Computed values

## CdMgS3Zn in Cm
PBEsol+U results
V/N: 22.1 Å³/atom

## Sn2YZn in P4/nmm, +2.4% uniaxial strain along [100]
PET-MAD-S 1.6 (machine-learned potential) results
V/N: 23.5 Å³/atom

## Co14IrPt in P4/mmm
r2SCAN results
V/N: 11.5 Å³/atom

## TaVO5 in P-1
PBEsol results
V/N: 11.0 Å³/atom
experiment: TaVO5 (Pnma): volume = 16.19 Å³/atom (diffraction)